Researchers measured K3(MnO4)(CrO4) (R3m, hexagonal axes, Z = 3) and found that its unit-cell volume is 620.5 Å³, or 15.91 Å³ per atom.
Researchers measured HgSe (cubic, F-43m, 8 atoms per cell) and found that its unit-cell volume is 225.2 Å³, or 28.15 Å³ per atom.
Researchers measured ScRh3B (antiperovskite, Pm-3m, Z = 1) and found that its unit-cell volume is 67.82 Å³, or 13.56 Å³ per atom.
When Cs2NaScCl6 (Fm-3m, 40 atoms per cell, X-ray powder diffraction) is measured, the unit-cell volume is 1153 Å³, or 28.84 Å³ per atom.
When PdSb2 (cP12, Pa-3, 12 atoms per cell, X-ray diffraction) is measured, the unit-cell volume is 269.6 Å³, or 22.47 Å³ per atom.
Researchers measured UGa5Ir (P4/mmm, Z = 1, diffraction) and found that its unit-cell volume is 125.7 Å³, or 17.96 Å³ per atom.
Researchers measured C17H15N2S (P-1, 70 atoms per cell, 293 K, diffraction) and found that its unit-cell volume is 724.3 Å³, or 10.35 Å³ per atom.
When IrGe4 (hexagonal, P3121, Z = 3) is measured, the unit-cell volume is 259.6 Å³, or 17.31 Å³ per atom.
Researchers measured GdNi4Au (MgSnCu4 type, F-43m, 24 atoms per cell, X-ray diffraction) and found that its unit-cell volume is 363.4 Å³, or 15.14 Å³ per atom.
Researchers measured BaYFe2O5 (P4/mmm, 9 atoms per cell, diffraction) and found that its unit-cell volume is 116.6 Å³, or 12.95 Å³ per atom.
Researchers measured Mg(RhO2)2 (Fd-3m, Z = 8, powder) and found that its unit-cell volume is 620.7 Å³, or 11.08 Å³ per atom.
When DyNi2Ge2 (CeAl2Ga2 type, I4/mmm, 10 atoms per cell) is measured, the unit-cell volume is 158.9 Å³, or 15.89 Å³ per atom.
When SrCaSi (Pnma, Z = 4, diffraction) is measured, the unit-cell volume is 367.6 Å³, or 30.63 Å³ per atom.
When GdB6 (Pm-3m, Z = 1, 300 K, X-ray diffraction) is measured, the unit-cell volume is 69.29 Å³, or 9.90 Å³ per atom.
Researchers measured EuZnAsF (ZrCuSiAs-type (1111) tetragonal, P4/nmm, Z = 2, 1.5 K, neutron powder diffraction) and found that its unit-cell volume is 151 Å³, or 18.87 Å³ per atom.
Researchers measured FeBPbO4 (Pnma, 28 atoms per cell, diffraction) and found that its unit-cell volume is 348.2 Å³, or 12.43 Å³ per atom.